Simulation summary

Crystal & Space group & System & Method & Volume [Å³/atom] & experiment \\
\hline
Al$_3$AuBa$_2$Ga$_4$ & P-4m2, No. 115 & - & DFT (r2SCAN) & 23 & - \\
Mg$_4$N$_6$NbTa & C2, No. 5 & - & r2SCAN+D3(BJ)-ATM & 10 & - \\
BBeZn & F-43m, No. 216 & - & r2SCAN+SOC & 10 & - \\
B8 MgTe & - & - & DFT (LDA) & 26 & MgTe (P63mc): volume = 33.00 Å³/atom (diffraction) \\
Cu3Au-type Ir$_3$Sc & - & - & DFT (r2SCAN) & 15 & - \\
Ca$_3$Pt$_4$Y & I4/mmm, No. 139 & uniaxial strain ε = -1.5% along [001] & PET-OMAD-S (machine-learned potential) & 20 & - \\
MoNb$_3$O$_8$ & Cm, No. 8 & - & r2SCAN+U & 14 & - \\
Au$_2$BaInMg & I-4m2, No. 119 & - & DFT (r2SCAN) & 26 & - \\